First-principles data

r2SCAN-L predicts that L12 Pt3Cr [Pm-3m] has an electronic DOS in a window of about ±0.4 eV centered on the Fermi energy of 1.141 states/eV per atom, a spin polarization ratio near the Fermi energy of 52.14 % and a maximum spin magnetic moment on a single atom of 2.917 μ_B. Experimentally, it has an ordered moment of 2.88 μB (for Cr, polarized neutron diffraction).
HSE gives strontium hafnium oxide (Sr2Hf7O16) [R-3] a theoretical direct band gap of 6.35 eV.